First-principles data

With r2SCAN+U, we obtain for orthorhombic sodium aluminum chromium fluoride (NaAlCrF6) in Imma an energy above the ground-state hull of 89 meV/atom and a volumetric mass density of 3.15 g/cm³.
Calculations on Ga2S3 in Imm2 with r2SCAN+rVV10 yield a volumetric mass density of 3.66 g/cm³ and an E_coh of 3.87 eV atom⁻¹. As measured, Ga2S3 (Cc) has a cohesive energy of 3.92 eV per atom (heats of formation). As measured, Ga2S3 (monoclinic, Cc) has a density of 3.7 g/cm³ (298 K).
Calculations on orthorhombic strontium zinc phosphide (Sr2ZnP2) in Cmc21 with r2SCAN and r2SCAN+rVV10 yield an electronic dielectric constant of 8.26, an ionic permittivity of 8.39, an index of refraction of 2.87, a birefringence of 0.077, a reflectance in the transparent region below the gap of 0.234 and an electronic polarisability of 21.1 Å³ per formula unit.
With r2SCAN meta-GGA, we obtain for cubic titanium indium nitride (Ti3InN) in Pm-3m a number of electrons in occupied 3d states per Ti atom of 2.8, an occupied Ti 3d band center relative to the Fermi level of -2.08 eV, a number of electrons in occupied 5s states per In atom of 1.2, an occupied In 5s band center relative to the Fermi level of -6.89 eV, a number of electrons in occupied 5p states per In atom of 2.7 and an occupied In 5p band center relative to the Fermi level of -2.77 eV.
Calculations on a magnesium-for-holmium substitution (Mg_Ho) in monoclinic Ba2Ho(BO3)2Cl in P21/m with DD-RSH-CAM (remark: further charges may be stable; 4f levels left out) yield an acceptor ionization energy (-1/0) of 2.25 eV and a (-1/0) CTL below the CBM of 5.54 eV.
Calculations on β-GaS with HSE06+D3 yield a length of lattice vector a of 3.584 Å, a unit-cell parameter c of 15.80 Å, a volumetric mass density of 3.846 g/cm³ and an average nearest-neighbor distance of 2.327 Å. When it is measured, a = 3.587, c = 15.492 Å (quoted experimental value) and the density is 3.8 g/cm³.
Calculations on monoclinic rubidium osmium vanadium oxide (RbOsV2O8) in C2/m with r2SCAN meta-GGA yield a SOC-corrected cohesive energy of 5.50 eV atom⁻¹.
With r2SCAN meta-GGA, we obtain for monoclinic KPO3NH3 in P21/c a H a-axis RMS displacement at 298 K of 0.162 Å, a H rms displacement from equilibrium along b, ⟨u_b²⟩^(1/2), at 298 K of 0.162 Å and an rms thermal displacement of H atoms parallel to c at 298 K of 0.164 Å.
With r2SCAN+rVV10, we obtain for KUSe4 in C2/m a net magnetic moment μ of 0.00 μ_B/atom.
With r2SCAN meta-GGA, we obtain for tetragonal Ni-Rh compound Ni4Rh5 in I4/mmm a reflectivity at 450 nm of 70 %, a reflectivity at 550 nm of 73 %, a reflectivity at 633 nm of 73 % and a reflectivity at 650 nm of 73 %.
Calculations on trigonal titanium palladium telluride (TiPdTe4) in P-3m1 with rSCAN (remark: doubtful: the average over energy may be far from the value at the Fermi level itself, and can even change the other way) yield an electronic DOS in a window of about ±0.2 eV centered on the Fermi energy of 0.499 states/eV per atom.
Calculations on orthorhombic calcium titanium oxide (CaTi2O4) in Cmcm with SCAN+rVV10 yield an electronic DOS in a window of about ±0.4 eV centered on the Fermi energy of 0.419 states/eV per atom.
Calculations on rhombohedral bismuth sulfide (Bi2S3) in R-3m (calculated at 300 K) with r2SCAN+rVV10 yield a cubic force at classical thermal amplitudes (% of harmonic) of 19, a percentage contribution of four-phonon processes to the scattering of heat-carrying phonons of 8 and a tunnelling contribution as a percentage of thermal conductivity of 9.
Calculations on the (110) surface plane of monoclinic Sc-Zr-Rh compound Sc4ZrRh in C2/m (9.4 Å thick layer) with vdW-DF-cx yield an electronic DOS in a window of about ±0.2 eV centered on the Fermi energy of 1.237 states/eV per atom.
Calculations on the (011) surface plane of orthorhombic cesium thulium cadmium telluride (CsTmCdTe3) in Cmcm (terminated by Cd over Te) with r2SCAN+rVV10 yield an outward relaxation of surface Cd atoms relative to the slab center of -0.29 Å.
Calculations on orthorhombic Pb4Hf2Sb2O13 in Imm2 with r2SCAN meta-GGA yield a number of electrons in occupied 6s states per Pb atom of 1.8, a Pb 6s-band center vs. VBM (occupied states) of -5.52 eV, a number of electrons in occupied 6p states per Pb atom of 1.0, a Pb 6p-band center vs. VBM (occupied states) of -2.96 eV, a number of electrons in occupied 5d states per Hf atom of 1.7 and a Hf 5d-band center vs. VBM (occupied states) of -3.20 eV.
With DFT (PBEsol), we obtain for tetragonal Y-Fe-Cd compound Y3Fe2Cd in P4/mmm a single-crystal elastic constant C13 of 52.07 GPa, a single-crystal elastic constant C33 of 92.26 GPa, a single-crystal elastic constant C44 of 27.22 GPa, a maximum spin magnetic moment on a single atom of 1.775 μ_B, a polycrystalline Poisson's ratio ν (Hill average) of 0.324 and a polycrystalline longitudinal elastic wave velocity vl of 3.899 km s⁻¹.
With r2SCAN meta-GGA, we obtain for monoclinic calcium rhodium zirconium oxide (Ca2RhZrO6) in P21/c (calculated at 600 K) a lattice thermal conductivity (kL) of 3.3 W/(m·K), an isotopically pure lattice thermal conductivity of 3.3 W/(m·K), a κph with boundary scattering for 100 nm grains of 2.7 W/(m·K), a thermal diffusivity due to phonons of 1.0 mm²/s, a CV/V of 3.22 MJ/(m³ K) and a heat-capacity-weighted relative anharmonic linewidth (% of phonon frequency) of 4.5.
With r2SCAN+SOC, we obtain for electrons in Ca3Al2O6 in I4/mmm a maximum S²σ/τ at 300 K of 8.9 ×10¹⁰ W/(m K² s), a maximum S²σ/τ at 600 K of 21 ×10¹⁰ W/(m K² s) and a maximum S²σ/τ at 900 K of 32 ×10¹⁰ W/(m K² s).
Calculations on monoclinic Ba6Bi2SbN in P21/c with r2SCAN+SOC yield an electronic band gap at the r2SCAN+SOC level of 0.76 eV.
Calculations on NiV2O6 in P-31m with r2SCAN+U yield a separation of the two highest valence bands in the VBM spin channel of 0.00 eV.
Calculations on SrBiCuOSe2 in P21/m with r2SCAN meta-GGA yield an energy above the ground-state hull of 3 meV/atom, an E_coh of 3.95 eV atom⁻¹, a volumetric mass density of 6.74 g/cm³ and a formation energy with SOC of -1.255 eV atom⁻¹.
With r2SCAN+SOC, we obtain for monoclinic silver palladium fluoride (AgPd2F6) in C2/m an Ag orbital moment for magnetization along the b axis of 0.038 μ_B, a Pd orbital moment for magnetization along the b axis of 0.027 μ_B, an orbital contribution to the Ag magnetic moment with spins oriented along [1 0 0.80] of 0.039 μ_B and an orbital contribution to the Pd magnetic moment with spins oriented along [1 0 0.80] of 0.009 μ_B.
Calculations on N on O's site in two-layer pseudowollastonite (CaSiO3) in C2/c (site 8f at 0.11 0.31 0.75) with r2SCAN with HSE06 band edges (remark: further charges may be stable) yield an acceptor ionization energy (-1/0) of 2.27 eV and a (-1/0) CTL below the CBM of 4.27 eV.